Calculated properties

Formula  Space group  Case  Functional  Remark  Result  experiment
Zr₄I₈Br₃Cl  Cm, no. 8  -  MACE-MPA-0 (machine-learned potential)  doubtful: it includes the strain energy of another functional's geometry  E_mix (ref. ZrI₂Cl and ZrI₂Br, both Amm2) -0.326 meV/atom  -
SrZnO₂  P3₁21, no. 152  -  HISS  -  computed energy gap 4.7 eV  SrZnO2 (Pnma): band gap = 3.95 eV (nanostructure, optical absorption edge)
Bi₂MnPdO₆  R3, no. 146  -  hybrid DFT (HSE06)  -  computed energy gap 1.2 eV  -
Cu₂HfTe₃  C2/m, no. 12  -  DFT (r2SCAN)  -  principal component of the electric field gradient at the hafnium site -12.0 ×10²¹ V/m²; asymmetry parameter of the electric field gradient at Hf 0.16; abs(C_Q) for Hf 977 MHz; highest Hf NQR frequency 209 MHz  -
ZrMo2N3  R32  -  DFT (r2SCAN)  -  mean atomic volume 11 Å3/atom  -
Pt₅PbP  P4/mmm, no. 123  (110) in-plane biaxial strain of -1.2%  DFT (r2SCAN)  -  strain perpendicular to the (110) plane 0.898 %  -
K₂Ga₄O₇  P3̄1m, no. 162  -  PBE0  -  mean atomic volume 12 Å3/atom  -
Ag₃Ni₃PdO₈  C2/m, no. 12  -  r2SCAN+U  -  average Bader volume per Ag atom 20.2 Å3; average Bader volume per Ni atom 7.7 Å3; average Bader volume per Pd atom 10.6 Å3; average Bader volume per O atom 11.3 Å3  -
beta-AgCuPO₄  -  -  r2SCAN+U  -  AFM–PM transition temperature T_N 10 K; MFA critical temperature T_c 21 K; Weiss temperature θ_W -19 K; magnon bandwidth W 11 meV; max. magnon speed 4.8 km/s  -
YSc2Au4Zn  R-3m  -  DFT (r2SCAN)  -  interband part of Im ε(ω) at a photon energy of 0.5 eV 84; interband part of Im ε(ω) at a photon energy of 0.75 eV 66; interband part of Im ε(ω) at a photon energy of 1 eV 54; interband part of Im ε(ω) at a photon energy of 1.25 eV 36; interband part of Im ε(ω) at a photon energy of 1.5 eV 27; interband part of Im ε(ω) at a photon energy of 2 eV 11  -
Nb₅Cu  Cmmm, no. 65  -  DFT (r2SCAN)  -  average Bader volume per Nb atom 17.2 Å3; average Bader volume per Cu atom 16.1 Å3  -
TiNbCu  P4/nmm, no. 129  -  PET-OMat-S (machine-learned potential)  -  VRH shear modulus G 35.23 GPa; VRH-averaged elastic modulus E 97.26 GPa; elastic stiffness constant C11 177.4 GPa; elastic stiffness constant C12 123.8 GPa; elastic stiffness constant C13 100.3 GPa; elastic stiffness constant C33 215.1 GPa  -
LuPdAs  P6̄2m, no. 189  hole transport  r2SCAN + spin-orbit coupling  The undoped crystal's own electrons and holes change the coefficient by 10 μV/K or more up to 10²⁰ per cm³ at 300 K, up to 10²¹ at 600 K and up to 10²¹ at 900 K, and the second set's often at heavier doping and lower temperature too. Those values, of which some even have their sign reversed, hang on the overlap, and on giving electrons and holes the same relaxation time. r2SCAN can close a real gap. HSE06 gives these bands no gap  Seebeck coefficient S at T = 600 K and doping concentration 1e+18 cm⁻³ -1 μV/K; Seebeck coefficient S at T = 600 K and doping concentration 1e+19 cm⁻³ -1 μV/K; Seebeck coefficient S at T = 600 K and doping concentration 1e+20 cm⁻³ 5 μV/K; Seebeck coefficient S at T = 600 K and doping concentration 1e+21 cm⁻³ 39 μV/K  -
BaPbSO₆  P312, no. 149  -  DFT (LDA)  -  K_0 105 GPa  -
GaSb2O6  P42/mnm  -  DFT (r2SCAN)  -  interband part of Im ε(ω) at a photon energy of 0.5 eV 3.1; interband part of Im ε(ω) at a photon energy of 0.75 eV 1.1; interband part of Im ε(ω) at a photon energy of 1 eV 0.92; interband part of Im ε(ω) at a photon energy of 1.25 eV 0.66; interband part of Im ε(ω) at a photon energy of 1.5 eV 0.53; interband part of Im ε(ω) at a photon energy of 2 eV 0.40  -
Ag₂InGaS₄  I4̄, no. 82  Sn substituting for In, defect formation energy minimized over growth conditions  r2SCAN with HSE06 band edges  further charges may be stable  charge-state +1 formation energy (E_F at the VB maximum) -0.63 eV; charge-state -1 formation energy (E_F at the VB maximum) 2.72 eV  -
BaSrOTe  P4/nmm, no. 129  CB electrons  HSE06 + spin-orbit coupling  -  Seebeck coefficient S at T = 300 K and doping concentration 1e+18 cm⁻³ -385 μV/K; Seebeck coefficient S at T = 300 K and doping concentration 1e+19 cm⁻³ -196 μV/K; Seebeck coefficient S at T = 300 K and doping concentration 1e+20 cm⁻³ -62 μV/K  -
scheelite-type NaBiW₂O₈  I4̄, no. 82  -  HSE06+BSE  -  exciton binding energy (lowest direct state) 0.824 eV; excitation energy of the lowest-lying bright excitonic state 3.928 eV; refractive index at 589 nm including excitonic effects 2.307  -
Tl₃HgSe₂  C2/m, no. 12  -  r2SCAN+rVV10  -  average Bader volume per Tl atom 28.3 Å3; average Bader volume per Hg atom 27.2 Å3; average Bader volume per Se atom 29.7 Å3  -
V4NiZn  P4/mmm  -  hybrid DFT (HSE06)  doubtful: the reference from which the result counts may be unsound  E_f -0.1 eV per atom  -
K₃AgMn₂Cl₈  P3̄m1, no. 164  -  r2SCAN+U+rVV10  -  principal component of the electric field gradient at the silver site -2.24 ×10²¹ V/m²; asymmetry parameter of the electric field gradient at Ag 0.00; principal component of the electric field gradient at the manganese site -4.00 ×10²¹ V/m²; asymmetry parameter of the electric field gradient at Mn 0.00; abs(C_Q) for Mn 31.9 MHz; highest Mn NQR frequency 9.57 MHz  -
a-Al₀.₅₅Si₀.₂₆B₀.₁₉O₁.₆₃  -  -  r2SCAN+rVV10  a learned potential made the glass  volumetric mass density 2.644 g/cm³; Young's modulus E 95.044 GPa; average cation coordination 4.110; average bond distance 1.701 Å; formation energy per atom (E_form) -2.989 eV per atom  -
C₈H₈CaO₈  P1̄, no. 2  hole transport  r2SCAN + spin-orbit coupling  The holes are so heavy that they may hop rather than move in bands, which the calculation assumes  Seebeck coefficient S at T = 600 K and doping concentration 1e+18 cm⁻³ 741 μV/K; Seebeck coefficient S at T = 600 K and doping concentration 1e+19 cm⁻³ 543 μV/K; Seebeck coefficient S at T = 600 K and doping concentration 1e+20 cm⁻³ 343 μV/K; Seebeck coefficient S at T = 600 K and doping concentration 1e+21 cm⁻³ 134 μV/K  -
CaPtAuAl₅  Imm2, no. 44  -  DFT (r2SCAN)  -  modulus of elasticity in shear 52.2 GPa; elastic modulus 133 GPa; Poisson ratio 0.27; ρ_calc 6.35 g/cm³; inverse volume compressibility 95.0 GPa; A^U 0.06  -
Y₂RhGa₂  C2/m, no. 12  -  DFT (r2SCAN)  -  real part of the relative permittivity at 633 nm -2.0; imaginary part of the dielectric function at 633 nm 17  -
CaMg₅In₆  Immm, no. 71  -  DFT (r2SCAN)  -  real part of the relative permittivity at 633 nm -20; imaginary part of the dielectric function at 633 nm 19  -
a-O₀.₆₃₆₄Zr₀.₁₈₁₈Al₀.₁₈₁₈  -  C interstitial defect, ⟨…⟩ over sites  DFT (r2SCAN)  the same calculation in HSE06 failed its lab check; a learned potential made the glass  (-2/-3) defect level above the top of the valence band 3.69 eV; (-3/-4) defect level above the top of the valence band 3.03 eV; (+4/+2) defect level above the top of the valence band 1.88 eV; (+2/0) defect level above the top of the valence band 2.60 eV; (+1/-1) defect level above the top of the valence band 2.64 eV; (0/-2) defect level above the top of the valence band 2.75 eV  -
L12 Pt₃Ag  -  Li substituting for Pt, with 16.7% lithium  hybrid DFT (HSE06)  -  electronic density of states near the Fermi level (within about 0.4 eV) 0.408 states/eV per atom  -
Ba₅Bi₂OTe  P4/mmm, no. 123  -  r2SCAN+rVV10 shifted to the HSE06 gap  -  n_⊥c (λ = 589 nm) 3.23; refractive index n_c at 589 nm 3.52  -
BiGeSbO₆  P3̄1c, no. 163  300 K  DFT (r2SCAN)  -  grain-interior phonon thermal conductivity parallel to a at 100 nm grain size 5.2 W/(m K); lattice thermal conductivity κ_L of an individual 100 nm crystallite along the b axis 5.2 W/(m K); intragrain lattice thermal conductivity along c for a grain size of 100 nm 3.6 W/(m K)  -
TiFePd₂  I4/mmm, no. 139  -  DFT-PBEsol  without LO-TO splitting  highest Γ-point phonon frequency 241 cm^-1  -
Ta₈Ag  I4/mmm, no. 139  (100)-oriented surface, slab thickness = 9.6 Å  hybrid DFT (HSE06)  -  workfunction 3.9 eV  -